Simulation summary

Calculations on Hf2AlB6 (P6/mmm) with r2SCAN yield a density of states at the Fermi level of 0.15 per eV per atom. Calculations on Mn2O(BO3) (P21/c) with r2SCAN+U and HSE06 yield a clamped-ion dielectric permittivity ε(∞) of 4.07, an ionic dielectric constant of 6.74, an optical index n of 2.02, a n_max − n_min of 0.190, a normal-incidence reflectivity from ε∞ of 0.114 and an electronic polarizability of 8.71 Å³ per formula unit. Calculations on AgInS2 (P3m1) (on the lattice of AgInSe2) with PBEsol yield a bulk resistivity × MFP, c direction of 354.0 10⁻¹⁶ Ω m². With PBEsol+DMFT, we obtain for Ba4CoCuSi6 (Fmm2) a largest screened d-shell local moment in the paramagnetic phase of 0.507 Bohr magnetons, a largest instantaneous d-electron local moment of 1.430 Bohr magnetons and an effective mass enhancement of 1.312. Calculations on Y3RhPtIn3Ge (P-6) with r2SCAN (remark: metallic, and in good metals electrons carry most of the heat) yield a B/G of 2.02, a longitudinal wave speed cL of 4.45 km/s, a transverse acoustic velocity of 2.43 km/s, an average acoustic velocity of 2.71 km/s, a Debye temperature of 289 K and a κ_min of 0.66 W/(m·K). With r2SCAN, we obtain for CrPd14Sn (P4/mmm) a bulk modulus of 176 GPa. Calculations on HfRhAu (I4mm) with r2SCAN yield a per-atom electron population of the occupied Hf(5d) states of 2.9, an occupied Hf 5d band centre relative to EF of -2.79 eV, a per-atom electron population of the occupied Rh(4d) states of 8.4, an occupied Rh 4d band centre relative to EF of -2.24 eV, a per-atom electron population of the occupied Au(5d) states of 9.5 and an occupied Au 5d band centre relative to EF of -4.95 eV. Calculations on Y4SiAsTe2 (P2/m) with r2SCAN+rVV10 yield an elastic constant C11 of 132 GPa, an elastic constant C12 of 35.0 GPa, an elastic constant C13 of 47.7 GPa, an elastic constant C22 of 131 GPa, an elastic constant C23 of 47.9 GPa and an elastic constant C33 of 115 GPa. Calculations on neutral interstitial Cu in ScInN2 (P1) (24-atom cell, from the pure elements) with optB88-vdW (remark: doubtful: it includes the strain energy of another functional's geometry) yield a formation energy of 3.1 eV. With GFN1-xTB (tight binding), we obtain for hexagonal BN (-0.75% uniaxial strain along [1-100]) (remark: without LO-TO splitting) a highest phonon wavenumber at q = 0 (without LO–TO splitting) of 1276 1/cm. In experiments on unstrained BN (hexagonal, AA' stacking, P63/mmc), the highest zone-centre phonon is 1367 cm⁻¹ (infrared spectroscopy). Calculations on LaAu2(SO4)4 (C2/m) with r2SCAN yield a net magnetization of 0.0 μ_B/atom. Calculations on Ba2SrIn2As4 (C2/m) with PBEsol yield a ΔHf of -0.9 eV/atom. With r2SCAN+rVV10, we obtain for FrBiO2 (C2/c) a per-atom electron population of the occupied Bi(6s) states of 1.5, a VBM-referenced center of mass of the occupied Bi 6s partial DOS of -8.46 eV, a per-atom electron population of the occupied Bi(6p) states of 1.6, a VBM-referenced center of mass of the occupied Bi 6p partial DOS of -2.83 eV, a per-atom electron population of the occupied O(2p) states of 5.1 and a VBM-referenced center of mass of the occupied O 2p partial DOS of -1.79 eV. Calculations on MoMn2AlB4 (Pmmm) with r2SCAN yield a ρ of 6.181 g/cm³, an average distance from each atom to its closest neighbor of 1.977 angstrom, a length of lattice vector a of 2.983 angstrom, a unit cell dimension b of 3.055 angstrom, a cell length c of 8.137 angstrom and an average distance from the Mo site to its 12 nearest neighbors of 2.360 angstrom. With r2SCAN, we obtain for Sc5Zn2Sn (I4/mcm) a bulk resistivity times mean free path along the axis where the product is largest of 57.4 ×10⁻¹⁶ Ω m². Calculations on Sr2MgNi4Ge3 (P-4m2) with r2SCAN yield a ΔHf of -0.4 eV/atom.